Q: What does r²SCAN give for Sc2Pt2InGa3 (Cm)?
A: The unscreened plasma energy of free electrons is 4.09 eV, the least unscreened plasma energy over polarisations is 3.42 eV, the lowest plasmon is 14.09 eV, the sunlight absorbed by an opaque piece is 44 %, the daylight through a 10 nm film is 24 % and the width of hyperbolic range is 0.00 eV.

Task: estimate the r2SCAN+rVV10 result for amorphous 52SnO2·32ZnO·16WO3 (remark: a learned potential made the glass).
Answer: electronic dielectric constant 4.10 and static dielectric constant 13.8

Task: estimate the GGA-PBEsol result for orthorhombic Cr3B4 (Immm) (remark: without LO-TO splitting).
Answer: highest zone-center phonon frequency 941 cm⁻¹

Q: What does r2SCAN+rVV10 with HSE06 band edges give for nitrogen incorporated on the sulfur sublattice (N_S) in monoclinic Ge3SeS2 (P21/m) (site 2e at 0.95 0.25 0.61, in the growth that favours it most)?
A: The formation energy with Fermi level at valence band top (charge 0) is 1.50 eV and the formation energy with Fermi level at valence band top (charge -1) is 1.52 eV.

Q: What does r2SCAN with HSE06 band edges give for an iridium vacancy (V_Ir) in cubic MgZrIrIn (F-43m) (in the growth that favours it most)?
A: The formation energy with Fermi level in mid gap is 2.65 eV.

Task: estimate the r2SCAN+U result for Tl2BiFeO6 (C2/c).
Answer: sizes of spin moments (with spin-orbit coupling, Fe) 3.98 μB

Task: estimate the r²SCAN result for trigonal Sr2Zn2O2TeSe (P3m1).
Answer: electron density of states mass 0.26 m_e, effective density of conduction states at 300 K 3.3e+18 per cm³, distance to the next conduction band 1.40 eV, hole mass 0.66 m_e, hole density of states mass 2.1 m_e and effective density of valence states at 300 K 7.4e+19 per cm³

Task: estimate the GGA-PBEsol result for Mg2HgSe2Te (Cmc21).
Answer: volume 29.0 Å³ per atom

Q: What does r²SCAN give for rhombohedral MnNi4Zn3 (R-3m)?
A: The magnetisation is 0.67 T and the spin polarisation at Fermi level is 22 %.

Q: What does GGA-PBEsol give for Cs2Ga2SeTe3 (C2)?
A: The lowest optical phonon at the zone centre (negative if imaginary) is 27.10 cm⁻¹, the mean electronic relative permittivity is 6.784 and the long-wavelength refractive index (mean over directions) is 2.605.

Task: estimate the r2SCAN+rVV10 shifted to the HSE06 gap result for C3H7NO7Zn (P212121).
Answer: refractive index at 589 nm (along a) 1.57, refractive index at 589 nm (along b) 1.57 and refractive index at 589 nm (along c) 1.53

Q: What does HSE06 give for an oxygen interstitial (O_i) in monoclinic tantala (Cm) (remark: further charges may be stable)?
A: The transition level above valence band (+3/+2) is 0.70 eV, the transition level below conduction band (+3/+2) is 3.94 eV, the transition level above valence band (+2/-2) is 1.45 eV and the transition level below conduction band (+2/-2) is 3.18 eV.

Task: estimate the HSE06 result for triclinic Li3FeIrO5 (P-1).
Answer: calculated band gap 1.59 eV

Q: What does r2SCAN+rVV10 give for monoclinic Si2NCl5 (P21/c)?
A: The calculated band gap is 5.86 eV.

Q: What does r²SCAN give for cubic Nb12MnIr3 (Fm-3)?
A: The shear modulus is 102 GPa and the Young's modulus is 263 GPa.

Task: estimate the r²SCAN result for BaAu2Al (Pnma).
Answer: volume 25.0 Å³ per atom

Task: estimate the r2SCAN+rVV10 with HSE06 band edges result for a tetragonal CoF2(100)/rhombohedral KNdTe2(10-14) stack (remark: 4f levels left out).
Answer: valence offset (film less substrate) -2.26 eV and conduction offset (film less substrate) 1.12 eV

Task: estimate the GGA-PBEsol result for NaLa2TaO6 (P21/c) (-2.4% biaxial strain in the (010) plane).
Answer: lowest optical phonon at the zone centre (negative if imaginary) 63.80 cm⁻¹, mean electronic relative permittivity 4.606 and long-wavelength refractive index (mean over directions) 2.146

Task: estimate the r²SCAN result for orthorhombic BaYb2CuO5 (Pnma).
Answer: energy above hull 0.0 meV/atom, cohesive energy 5.45 eV/atom, density 8.74 g/cm³ and formation energy with spin-orbit coupling -2.787 eV/atom

Task: estimate the a hybrid's calculation of manganese's light (HSE06 ΔSCF on r2SCAN+U's structure, scaled to measurement) result for Ca2Ga2GeO7 (Cmm2).
Answer: energy of Mn²⁺'s emission 2.105 eV

As measured, NaBr (Fm-3m) has a shear modulus of 11.6 GPa, a Young's modulus of 29 GPa, a Poisson's ratio of 0.26 (cubic, 293 K, polycrystal average from single-crystal data), a C11 of 40.1 GPa (295 K) and a C12 of 9.95 GPa (single crystal, 240 K).
Q: What does r²SCAN give for rock-salt sodium bromide?
A: The isotropic shear modulus is 13.6 GPa, the isotropic Young's modulus is 34.0 GPa, the isotropic Poisson's ratio is 0.246, the elastic constant C11 is 48.1 GPa, the elastic constant C12 is 9.4 GPa and the elastic constant C13 is 9.4 GPa.

Q: What does r2SCAN with spin–orbit coupling give for holes in α-rubidium azide?
A: The Seebeck coefficient at 900 K (doping 1e+18 per cm³) is 814 μV/K, the Seebeck coefficient at 900 K (doping 1e+19 per cm³) is 616 μV/K, the Seebeck coefficient at 900 K (doping 1e+20 per cm³) is 418 μV/K and the Seebeck coefficient at 900 K (doping 1e+21 per cm³) is 225 μV/K.

Q: What does MACE-MPA-0+D3(BJ) (machine-learned potential) give for monoclinic ordered In0.5Ga0.25Al0.25As0.75P0.25 (Cm) (-2% biaxial strain in the (001) plane)?
A: The lowest optical phonon at the zone centre (negative if imaginary) is 51.33 cm⁻¹.

Q: What does r²SCAN give for tetragonal URh6Pb (P4/mmm)?
A: The field gradient Vzz (Pb) is 6.50 ×10²¹ V/m² and the field gradient's asymmetry (Pb) is 0.00.

Task: estimate the r²SCAN result for monoclinic FeU2Se5 (C2/c).
Answer: largest spin moment within a sphere 3.43 μB, mean spin splitting in the top 1 eV of filled states 0.038 eV, mean spin splitting in the bottom 1 eV of empty states 0.028 eV and best other order less best altermagnet 3.0 meV per magnetic atom

Task: estimate the r²SCAN result for orthorhombic Co3Pd3Pt2 (Cmmm).
Answer: mean Bader basin volume (Co) 10.5 Å³, mean Bader basin volume (Pd) 14.7 Å³ and mean Bader basin volume (Pt) 17.4 Å³

Q: What does r²SCAN give for trigonal KTl3Zn2F8 (P-3m1)?
A: The quadrupole coupling size (Zn) is 1.96 MHz and the highest NQR line (Zn) is 0.587 MHz.

Q: What does r²SCAN give for cubic TmPtSb (F-43m)?
A: The bulk modulus is 114 GPa.

Task: estimate the r2SCAN+D3(BJ) result for tetragonal La3LuLi4O4 (I4mm).
Answer: formation energy -2.03 eV per atom

Task: estimate the r2SCAN with HSE06 band edges result for sulfur incorporated on the oxygen sublattice (S_O) in rhombohedral Ga3O3(PO4) (R3m) (site 9b at 0.21 0.79 0.77) (remark: further charges may be stable).
Answer: zero phonon line (electron capture at charge +2) 3.67 eV, relaxation energy (electron capture at charge +2) 3.02 eV, mean phonon energy (electron capture at charge +2) 49 meV, lower bound on the Huang Rhys factor (electron capture at charge +2) 62.1 and classical barrier to nonradiative capture (electron capture at charge +2) 0.03 eV

Task: estimate the r²SCAN result for orthorhombic MgCuAl (Imma).
Answer: volume 15.6 Å³ per atom

Task: estimate the r2SCAN with HSE06 band edges result for sulfur incorporated on the nitrogen sublattice (S_N) in triclinic Ba4TiN4 (P-1) (site 2i at 0.08 0.64 0.14) (remark: further charges may be stable).
Answer: emission width at 300 K (hole capture at charge 0) 0.35 eV